Simulation summary

rhombohedral NaN3
functional: GGA-PBEsol
atomic volume: 15 Å3/atom

cubic perovskite AgNiF3
functional: HSE06 hybrid DFT
computed band gap: 3.6 eV

AgTi2S4 [No. 227]
functional: r2SCAN meta-GGA
maximum local magnetic moment: 0.39 μB
saturation magnetisation μ_0M_s: 0.08 T
absolute spin polarisation at the Fermi level: 71 %
E(lowest non-FM order) − E(FM): 13 meV per magnetic atom

TlLaO2 [No. 166]
functional: HSE06 hybrid DFT
computed band gap: 2.5 eV

RaBaI2F2 [No. 99]
functional: r2SCAN meta-GGA
high-frequency dielectric constant ε∞: 3.44
minimum optical vibrational frequency: 61 cm^-1
maximum vibrational wavenumber: 293 cm^-1

fluorite CdF2, +2.4% isotropic strain within the (001) plane
functional: GGA-PBEsol
remark: without LO-TO splitting
ω_max(Γ): 320 cm^-1
measured: unstrained CdF2 (Fm-3m): highest zone-centre phonon 315 cm⁻¹ (300 K, Raman scattering)

ScNi2Ge2 [No. 139]
functional: r2SCAN meta-GGA
density: 6.87 g/cm³
energy above the lowest-energy combination of other phases: 35 meV per atom
E_coh: 4.81 eV atom⁻¹
DOS(EF): 0.72 per eV per atom

TlAuAs2 [No. 123]
functional: PET-MAD-S 1.6 (machine-learned potential)
atomic volume: 23 Å3/atom